In the lab, MgTa2O6 (P42/mnm) shows a volume of 11.38 Å³/atom (diffraction). r2SCAN gives MgTa2O6 (space group P-31m) a mean atomic volume of 11.6 Å³ per atom.
LDA gives Mg3S2Se (space group Cc) a mean atomic volume of 23.6 Å³ per atom.
LDA gives Pd4Ag2ZnCd (space group P4/mmm) a mean atomic volume of 14.9 Å³ per atom.
PBEsol predicts that Ba2TiNbO6 (space group P4/mmm) has a mean atomic volume of 13.1 Å³ per atom.